With DFT (r2SCAN), we obtain for hexagonal YAuZn4 in P-6m2, hexagonal a rigidity modulus of 48.5 GPa, a Young's modulus E of 125 GPa, a ν of 0.29, a theoretical density of 8.77 g cm⁻³, a bulk modulus (K) of 102 GPa and a universal anisotropy index A^U of 0.13.
Calculations on orthorhombic HfMoCr in Imma, orthorhombic with DFT (r2SCAN) yield a rigidity modulus of 61.6 GPa, a Young's modulus E of 163 GPa, a ν of 0.32, a theoretical density of 10.8 g cm⁻³, a bulk modulus (K) of 150 GPa and a universal anisotropy index A^U of 0.18.
Calculations on rhombohedral BiMg2ScO6 in R3, rhombohedral with DFT (r2SCAN) yield a rigidity modulus of 85.6 GPa, a Young's modulus E of 216 GPa, a ν of 0.26, a theoretical density of 5.74 g cm⁻³, a bulk modulus (K) of 152 GPa and a universal anisotropy index A^U of 0.03.
Calculations on SrTiRhP2 in I-4m2 with DFT (r2SCAN) yield a rigidity modulus of 30.8 GPa, a Young's modulus E of 82.1 GPa, a ν of 0.33, a theoretical density of 5.14 g cm⁻³, a bulk modulus (K) of 78.7 GPa and a universal anisotropy index A^U of 0.39.
Calculations on hexagonal Au2In3 in P63/mmc, hexagonal with DFT (r2SCAN) yield a rigidity modulus of 20.0 GPa, a Young's modulus E of 55.3 GPa, a ν of 0.38, a theoretical density of 10.6 g cm⁻³, a bulk modulus (K) of 76.0 GPa and a universal anisotropy index A^U of 0.82.
Experimentally, FeNi2 (awaruite, Pm-3m) has a density of 8.1 g/cm³ (natural mineral, specific gravity, minor Co, S and SiO2). With DFT (r2SCAN), we obtain for tetragonal FeNi2 in I4/mmm, tetragonal a rigidity modulus of 89.7 GPa, a Young's modulus E of 235 GPa, a ν of 0.31, a theoretical density of 8.76 g cm⁻³, a bulk modulus (K) of 204 GPa and a universal anisotropy index A^U of 1.2.
In experiments on Cu2O (Pn-3m), the Poisson's ratio is 0.454 (single crystal, ultrasonic) and the bulk modulus is 105 GPa. In experiments on Cu2O (cuprite, Pn-3m), the shear modulus is 10.35 GPa, the Young's modulus is 30.12 GPa and the density is 6.1 g/cm³ (specific gravity). With DFT (r2SCAN), we obtain for tetragonal Cu2O in I41/amd, tetragonal a rigidity modulus of 26.4 GPa, a Young's modulus E of 72.5 GPa, a ν of 0.37, a theoretical density of 6.83 g cm⁻³, a bulk modulus (K) of 59.9 GPa and a universal anisotropy index A^U of 14.
With r²SCAN+rVV10, we obtain for La4GeTe2Se in P2/m a rigidity modulus of 34.5 GPa, a Young's modulus E of 87.4 GPa, a ν of 0.27, a theoretical density of 6.31 g cm⁻³, a bulk modulus (K) of 62.8 GPa and a universal anisotropy index A^U of 2.0.
With DFT (r2SCAN), we obtain for orthorhombic Y3IrPt2In2Sn in Amm2, orthorhombic a rigidity modulus of 41.8 GPa, a Young's modulus E of 112 GPa, a ν of 0.34, a theoretical density of 10.3 g cm⁻³, a bulk modulus (K) of 114 GPa and a universal anisotropy index A^U of 0.55.
Calculations on monoclinic Sc3Co2Ga4 in C2/m, monoclinic with DFT (r2SCAN) yield a rigidity modulus of 53.0 GPa, a Young's modulus E of 133 GPa, a ν of 0.26, a theoretical density of 5.80 g cm⁻³, a bulk modulus (K) of 89.9 GPa and a universal anisotropy index A^U of 0.76.
Calculations on orthorhombic LiCaSi2 in Pnma, orthorhombic with DFT (r2SCAN) yield a rigidity modulus of 38.5 GPa, a Young's modulus E of 92.2 GPa, a ν of 0.20, a theoretical density of 2.13 g cm⁻³, a bulk modulus (K) of 48.4 GPa and a universal anisotropy index A^U of 0.57.
Calculations on monoclinic Sr2IrZn2 in C2/m, monoclinic with DFT (r2SCAN) yield a rigidity modulus of 19.9 GPa, a Young's modulus E of 51.6 GPa, a ν of 0.30, a theoretical density of 6.49 g cm⁻³, a bulk modulus (K) of 41.8 GPa and a universal anisotropy index A^U of 0.31.
When Pr4O4Se3 (phase not stated) is measured, the density is 6.48 g/cm³ (X-ray density). With DFT (r2SCAN), we obtain for Pr4O4Se3 in Amm2 a rigidity modulus of 34.0 GPa, a Young's modulus E of 89.9 GPa, a ν of 0.32, a theoretical density of 6.32 g cm⁻³, a bulk modulus (K) of 84.6 GPa and a universal anisotropy index A^U of 2.9.
Calculations on tetragonal Pt12In3Sn in P4/mmm, tetragonal with DFT (r2SCAN) yield a rigidity modulus of 68.8 GPa, a Young's modulus E of 187 GPa, a ν of 0.36, a theoretical density of 18 g cm⁻³, a bulk modulus (K) of 220 GPa and a universal anisotropy index A^U of 0.22.
With DFT (r2SCAN), we obtain for monoclinic Dy2CoSi2 in C2/m, monoclinic a rigidity modulus of 70.7 GPa, a Young's modulus E of 172 GPa, a ν of 0.22, a theoretical density of 7.81 g cm⁻³, a bulk modulus (K) of 101 GPa and a universal anisotropy index A^U of 0.16.
Calculations on La2Pd3AuSn2 in P3m1 with DFT (r2SCAN) yield a rigidity modulus of 29.2 GPa, a Young's modulus E of 78.4 GPa, a ν of 0.35, a theoretical density of 9.47 g cm⁻³, a bulk modulus (K) of 82.8 GPa and a universal anisotropy index A^U of 0.19.
Calculations on HfCoRhGa in F-43m with DFT (r2SCAN) yield a rigidity modulus of 75.2 GPa, a Young's modulus E of 199 GPa, a ν of 0.32, a theoretical density of 11.7 g cm⁻³, a bulk modulus (K) of 185 GPa and a universal anisotropy index A^U of 0.36.
Calculations on orthorhombic ScPdGa in Pnma, orthorhombic with DFT (r2SCAN) yield a rigidity modulus of 35.2 GPa, a Young's modulus E of 95.8 GPa, a ν of 0.36, a theoretical density of 7.10 g cm⁻³, a bulk modulus (K) of 108 GPa and a universal anisotropy index A^U of 0.91.
As measured, SnTaS2 (P63/mmc) has a density of 7.31 g/cm³ (density from cell, neutron powder diffraction). With DFT (r2SCAN), we obtain for hexagonal SnTaS2 in P63/mmc, hexagonal a rigidity modulus of 33.5 GPa, a Young's modulus E of 88.2 GPa, a ν of 0.31, a theoretical density of 7.18 g cm⁻³, a bulk modulus (K) of 79.4 GPa and a universal anisotropy index A^U of 5.1.
With DFT (r2SCAN), we obtain for monoclinic RhPt3Ge4 in Pm, monoclinic a rigidity modulus of 70.6 GPa, a Young's modulus E of 186 GPa, a ν of 0.32, a theoretical density of 12.7 g cm⁻³, a bulk modulus (K) of 168 GPa and a universal anisotropy index A^U of 0.30.
With DFT (r2SCAN), we obtain for orthorhombic ZrCoSi in Pnma, orthorhombic a rigidity modulus of 95.9 GPa, a Young's modulus E of 241 GPa, a ν of 0.26, a theoretical density of 6.68 g cm⁻³, a bulk modulus (K) of 164 GPa and a universal anisotropy index A^U of 0.52.
Calculations on tetragonal Ni6AlSi in P4/mmm, tetragonal with DFT (r2SCAN) yield a rigidity modulus of 113 GPa and a Young's modulus E of 290 GPa.
With DFT (r2SCAN), we obtain for tetragonal Au5ZnSb in P4/mmm, tetragonal a rigidity modulus of 20.3 GPa, a Young's modulus E of 57.5 GPa, a ν of 0.42, a theoretical density of 14.4 g cm⁻³, a bulk modulus (K) of 114 GPa and a universal anisotropy index A^U of 0.73.
With DFT (r2SCAN), we obtain for tetragonal Hf3Os2Au2 in I4/mmm, tetragonal a rigidity modulus of 81 GPa and a Young's modulus E of 215 GPa.
Calculations on monoclinic KC6HO4Cl2·2H2O in P21/c, monoclinic with r²SCAN+rVV10 yield a rigidity modulus of 11.4 GPa, a Young's modulus E of 29.4 GPa, a ν of 0.29, a theoretical density of 2.06 g cm⁻³, a bulk modulus (K) of 20.7 GPa and a universal anisotropy index A^U of 1.5.
With DFT (r2SCAN), we obtain for orthorhombic Dy3NS3 in Pnma, orthorhombic a rigidity modulus of 38.3 GPa, a Young's modulus E of 98.1 GPa, a ν of 0.28, a theoretical density of 6.79 g cm⁻³, a bulk modulus (K) of 73.6 GPa and a universal anisotropy index A^U of 0.53.
Calculations on CaIr2GaGe in P4/nmm with DFT (r2SCAN) yield a rigidity modulus of 48.0 GPa, a Young's modulus E of 130 GPa, a ν of 0.35, a theoretical density of 10.5 g cm⁻³, a bulk modulus (K) of 145 GPa and a universal anisotropy index A^U of 0.21.
With DFT (r2SCAN), we obtain for orthorhombic Cr2Rh3Pt3 in Pmmm, orthorhombic a rigidity modulus of 128 GPa, a Young's modulus E of 325 GPa, a ν of 0.27, a theoretical density of 14.6 g cm⁻³, a bulk modulus (K) of 232 GPa and a universal anisotropy index A^U of 0.29.
Experimentally, HgS (cinnabar) has a bulk modulus of 19.4 GPa (isothermal, powder XRD). Experimentally, HgS (phase not stated) has a density of 8.1 g/cm³. With r²SCAN+rVV10, we obtain for cubic HgS in I-43m, cubic a rigidity modulus of 7.5 GPa, a Young's modulus E of 21.2 GPa, a ν of 0.42, a theoretical density of 5.94 g cm⁻³, a bulk modulus (K) of 46.8 GPa and a universal anisotropy index A^U of 4.7.
With DFT (r2SCAN), we obtain for trigonal TaMoFe4 in P-3m1, trigonal a rigidity modulus of 105 GPa, a Young's modulus E of 267 GPa, a ν of 0.28, a theoretical density of 10.4 g cm⁻³, a bulk modulus (K) of 198 GPa and a universal anisotropy index A^U of 0.11.
Calculations on orthorhombic CaLaPt10 in Pmmm, orthorhombic with DFT (r2SCAN) yield a rigidity modulus of 77.3 GPa, a Young's modulus E of 204 GPa, a ν of 0.32, a theoretical density of 16 g cm⁻³, a bulk modulus (K) of 189 GPa and a universal anisotropy index A^U of 0.15.
As measured, K2MoO4 (C2/m) has a density of 3.105 g/cm³ (monoclinic, X-ray powder diffraction). With DFT (r2SCAN), we obtain for monoclinic K2MoO4 in C2/m, monoclinic a rigidity modulus of 10.7 GPa, a Young's modulus E of 28.9 GPa, a ν of 0.35, a theoretical density of 3.12 g cm⁻³, a bulk modulus (K) of 31.9 GPa and a universal anisotropy index A^U of 2.6.